Calculated properties

We ran DFT-HSE06 on S vacancy in MgHg4S5 (I-4m2) (site 2c at 0 0.5 0.25) (remark: further charges may be stable) and found that its transition level above valence band (+2/+1) is 0.94 eV, its transition level below conduction band (+2/+1) is 0.02 eV, its transition level above valence band (+1/0) is 0.96 eV and its transition level below conduction band (+1/0) is 0.00 eV.

When C9H11NO3S (P2_1/m) is calculated with DFT-HSE06, the theoretical least direct gap is 3.85 eV and the theoretical band gap with spin-orbit coupling is 3.83 eV.

We ran DFT-r2SCAN on V2MnPd9 (P4/mmm) and found that its transverse speed of sound in a polycrystal is 2.648 km/s and its elastic Debye temperature is 360.6 K.

When PdNb2Se6 (C2/m) (biaxial ε∥ = +0.75%, (100) plane) is calculated with vdW-DF-cx, the density of states within about 0.2 eV of the Fermi level is 0.555 states/eV per atom.

When GaS (R-3m) is calculated with DFT-HSE06, the theoretical band gap is 2.38 eV. In experiments on GaS (3-layer polytype, R-3m), the band gap is 2.55 eV (film, room-temperature photoluminescence).

We ran DFT-r2SCAN on CaZn11 (I4_1/amd) and found that its interband ε2 (0.5 eV) is 56, its interband ε2 (0.75 eV) is 57, its interband ε2 (1 eV) is 52, its interband ε2 (1.25 eV) is 58, its interband ε2 (1.5 eV) is 59 and its interband ε2 (2 eV) is 47.

We ran DFT (LDA) on KHCl2 (R-3m) and found that its shear modulus (Hill average) is 1.56 GPa, its Young's modulus (Hill average) is 4.55 GPa, its elastic constant C11 is 17.30 GPa, its elastic constant C12 is 13.67 GPa and its elastic constant C13 is 15.74 GPa.

We ran DFT-r2SCAN on Ca2LaZn3 (Cmmm) and found that its wavelength (dip in reflectance) is 600 nm and its reflectance (dip in reflectance) is 60 %.